trigonal CsTlTiF₆ (#149), same cell size and shape as CsTlZrF₆; vdW-DF3-opt2; calculated min. direct gap: 4.363 eV
Ge₂Bi₂Se₅, nanosheet; revTPSS; calculated min. direct gap: 0.800 eV
trigonal CaAg₂Se₂ (#164); GW (G0W0 from PBEsol); calculated min. direct gap: 1.156 eV
tetragonal Fr₂PtH₂ (#139), (100) surface, 4.4 Å thick; DFT (r2SCAN); calculated min. direct gap: 1.712 eV
monoclinic Sc₂In₃GaN₆ (#12), (100) surface, 14.4 Å thick; HISS+SOC; calculated min. direct gap: 0.687 eV
alpha-silicon nitride (#159), sheared by +4.5% between the [0001] and [11-20] axes; MN15-L; calculated min. direct gap: 5.353 eV; vs experiment: unstrained Si3N4 (P31c): optical gap 5.6 eV (powder, diffuse reflectance edge)
rhombohedral La₂SeF₂Cl₂ (#166), under uniaxial strain of -2.4% in the [1-100] direction; optB88-vdW; calculated min. direct gap: 2.518 eV
rhombohedral SrRuCdH₆ (#160); PBE0; calculated min. direct gap: 4.425 eV
wolframite-type indium tantalate; HSE12s; calculated min. direct gap: 5.929 eV
trigonal magnesium niobate (#162), same cell size and shape as MgV₂O₆; hybrid DFT (HSE06); calculated min. direct gap: 4.818 eV; vs experiment: unstrained MgNb2O6 (Pbcn): optical gap 4.2 eV (single crystal, 15 K, optical absorption edge)
orthorhombic CdHgS₂ (#33), (001) in-plane biaxial strain of -0.75%; DD-r2SCANH+SOC; calculated min. direct gap: 1.514 eV
rhombohedral Al₇As₂Sb₅ (#160); BEEF-vdW; calculated min. direct gap: 0.495 eV